Simulation summary

With DFT (r2SCAN), we obtain for GaK3O3 (space group #12) a percent change of axes for 1 percent of volume (a) of 0.15, a percent change of axes for 1 percent of volume (b) of 0.46 and a percent change of axes for 1 percent of volume (c) of 0.39.

Calculations on orthorhombic Sr2In2O5 (100) on cubic GeTe (100) with r2SCAN+rVV10 with HSE06 band edges yield a valence offset (film less substrate) of -2.26 eV and a conduction offset (film less substrate) of -0.246 eV.

Calculations on Ta2CrO5N (space group #1) with r2SCAN+U yield a bulk modulus of 234 GPa.

With r2SCAN+rVV10, we obtain for InTl2RbCl6 (space group #148) a distance to the next valence band of 0.18 eV.

With DFT-PBEsol, we obtain for NbHfGe2 (space group #44) a lowest optical phonon at the zone centre (negative if imaginary) of 64.21 cm⁻¹.

With DFT-PBEsol, we obtain for La4SeS3O4 (space group #8) (pressure: 2 GPa) (remark: doubtful) a hole mass (harmonic mean over directions) of 0.817 m_e.

Experiment gives Si0.5Ge0.5 (diamond-type random alloy, Fd-3m) a highest zone-centre phonon of 490 cm⁻¹ (film, 300 K, Raman scattering). Calculations on SiGe (space group P21) (-1% uniaxial strain along [100]) with DFT-PBEsol (remark: without LO-TO splitting) yield a highest zone-center phonon of 476 cm⁻¹.

Calculations on CdBaOTe (space group #186) with r2SCAN+rVV10 yield a formation energy of -1.76 eV per atom.

Calculations on Ca2CoZrO6 (space group P21/c) with hybrid DFT (HSE06) yield a sizes of the largest moments within atomic spheres (Co) of 1.00 μB.

With DFT (r2SCAN), we obtain for TaTi3 (space group #63) a states at the Fermi level per eV per atom of its element (Ti 3d) of 1.05 and a states at the Fermi level per eV per atom of its element (Ta 5d) of 0.75.

Calculations on a neutral Zn vacancy in HgZnTe2 (space group I-42d) (Zn-rich) with r2SCAN+rVV10 yield a formation energy of 1.95 eV.

With r2SCAN with spin–orbit coupling, we obtain for conduction-band electrons in PdPbF4 (space group #140) (remark: The undoped crystal's own electrons and holes change the coefficient by 10 μV/K or more up to 10¹⁸ per cm³ at 900 K, and the second set's often at heavier doping and lower temperature too. Those values hang on the gap, and on giving electrons and holes the same relaxation time. r2SCAN usually makes a gap too narrow. HSE06 gives these bands a gap of 2.87 eV) a highest power factor over relaxation time (300 K) of 5.6 ×10¹⁰ W/(m K² s), a highest power factor over relaxation time (600 K) of 17 ×10¹⁰ W/(m K² s) and a highest power factor over relaxation time (900 K) of 28 ×10¹⁰ W/(m K² s).